orthorhombic Ca₂AuNi₂ (Immm) (on the lattice of Ca2RhNi2) was studied in HSE, where its density of states within about 0.2 eV of the Fermi energy equals 0.365 states/eV per atom.
C22H16N2 (P21/c) (at 0.5 GPa) was studied in HSE06+D3, where its average volume per atom equals 9.7 Å3/atom. As measured, C22H16N2 (P21/c) at ambient pressure has a volume of 10.29 Å³/atom (120 K, diffraction).
monoclinic KNaMnI₄ (P2₁/m) was studied in r2SCAN+U+rVV10, where its Mn–I nearest-neighbor distance equals 2.68 Å, its Na–I nearest-neighbor distance equals 3.17 Å and its K–I nearest-neighbor distance equals 3.42 Å.
Within GGA-PBEsol, Rb2AgTlF6 (C2/m) (-2% uniaxial strain along [100]) is found to have an average volume per atom of 17.9 Å3/atom.
triclinic ZnCoF₅ (P1̄) was studied in r2SCAN+U shifted to the HSE06 gap, where its principal refractive index at 589 nm (axis inclined 51° to c) equals 1.54, its refractive index at 589 nm for light polarized at 48° to a equals 1.60 and its 589 nm refractive index along an indicatrix axis inclined at 44° to b equals 1.75.
Electrons in Ba2TbNbO6 (I4/m) was studied in r2SCAN with spin–orbit coupling, where its largest ratio of power factor to scattering time at 300 K equals 30 ×10¹⁰ W/(m K² s), its largest ratio of power factor to scattering time at 600 K equals 66 ×10¹⁰ W/(m K² s) and its largest ratio of power factor to scattering time at 900 K equals 95 ×10¹⁰ W/(m K² s).
Within r²SCAN, orthorhombic ZnO (Cmmm) is found to have an average volume per atom of 10.6 Å3/atom. When ZnO (P63mc) is measured, the volume is 11.90 Å³/atom (298 K, diffraction).
orthorhombic Sr₂Cu₃Ga (Fmmm) was studied in r²SCAN, where its mean Bader basin volume V_Bader of Sr equals 20.3 Å³, its mean Bader basin volume V_Bader of Cu equals 23.7 Å³ and its mean Bader basin volume V_Bader of Ga equals 27.3 Å³.
Interstitial copper in rhombohedral MgCN₂ (R3̄m) (in the growth that favours it most) was studied in r2SCAN with HSE06 band edges, where its E_f(q = +2, EF = E_VBM) equals 1.50 eV, its E_f(q = +1, EF = E_VBM) equals 1.39 eV, its E_f(q = 0, EF = E_VBM) equals 5.07 eV and its E_f(q = -1, EF = E_VBM) equals 8.52 eV.
monoclinic ordered Cs₀.₅Na₀.₅RuO₄ (C2/m) was studied in r²SCAN, where its asymptotic Curie temperature equals -17 K.
the interface of SiGe (87.5% Ge) with AlGaAs (12.5% Al) on a (110) Ge substrate was studied in HSE06 with spin–orbit coupling (remark: this method failed a lab check: barrier for electrons), where its conduction band lineup (Al₀.₁₂₅Ga₀.₈₇₅As measured from Si₀.₁₂₅Ge₀.₈₇₅) equals 0.080 eV.
Within r²SCAN, amorphous SiO2/HfO2 with an oxide layer of Lu (remark: a learned potential made the glass) is found to have a ΔVt of -0.252 V, a thickness added by the inserted layer of 2.47 Å and an E_form per cation w.r.t. crystalline oxide of 0.138 eV.
Within r2SCAN+U, orthorhombic MgFe₂O₄(001) surface (Cmcm) (MgO-terminated, with O beneath and, on the other side, O-terminated, with Fe beneath) is found to have a mean E_surf of 1.25 J m⁻², a height of occupied surface states above the valence-band maximum (VBM) of 0.58 eV and a mean direction-averaged surface stress (tensile positive) of -2.1 N/m.
Ba3CaNb2O9 (P-3m1) was studied in r²SCAN, where its Fröhlich polaron constant α of conduction electrons equals 3.06, its polaron binding energy E_pol (electron) equals 201 meV, its Fröhlich polaron coupling constant for holes equals 4.91 and its h⁺ polaron binding energy equals 332 meV.
The (113) surface of BiMnVO5 (P-1) (ending in Bi0.5O (out of BiMnVO5) over half a plane of BiMnVO5, Bi0.5MnVO4 (out of BiMnVO5) and BiMnVO5) was studied in r2SCAN+U, where its directionally averaged tensile surface stress equals 0.6 N/m.
Within HSE, triclinic Na₂ZrGe₂O₇(11̄0) surface (P1̄) (O-terminated, with O and Na beneath, from the bulk band edges) is found to have a surface ionisation energy of 7.59 eV.
KPb2Cl5 (P21/c) was studied in r2SCAN+rVV10, where its band center ε_3p − E_VBM of occupied Cl states equals -1.75 eV.
Within HSEsol, rhombohedral ordered Mg₀.₂Cd₀.₂Hg₀.₆S (R3m) is found to have a calculated direct band gap of 0.992 eV and a directional harmonic mean hole mass ⟨1/mh*⟩⁻¹ of 0.272 m_e.
cubic LaMgCuGa (F4̄3m) was studied in r²SCAN, where its bulk elastic modulus equals 62 GPa.
Tellurium-site nitrogen neighboring interstitial hydrogen in ZnTe was studied in HSE, where its Eb (positive if bound) for N_{Te}⁻ + Hᵢ⁺ -> (N_{Te}–Hᵢ)⁰ equals 2.30 eV.
orthorhombic CaFeInO₄ (Cmcm) was studied in r2SCAN+U, where its 44 component of the elastic stiffness tensor in Voigt notation equals 12.0 GPa, its 55 component of the elastic stiffness tensor in Voigt notation equals 17.1 GPa and its 66 component of the elastic stiffness tensor in Voigt notation equals 24.3 GPa.
rhombohedral La₅Y₃Te₈ (R3̄m) was studied in r2SCAN+rVV10, where its average volume per atom equals 31.9 Å3/atom.
Within HSE, ScPtPdIn (F-43m) is found to have an average volume per atom of 17.5 Å3/atom.
Within r²SCAN, monoclinic VP₄ (C2/c) (at 300 K) is found to have a frequency ω at which the normalized cumulative κL reaches 50% of 101 cm^-1 and a frequency ω at which the normalized cumulative κL reaches 90% of 226 cm^-1.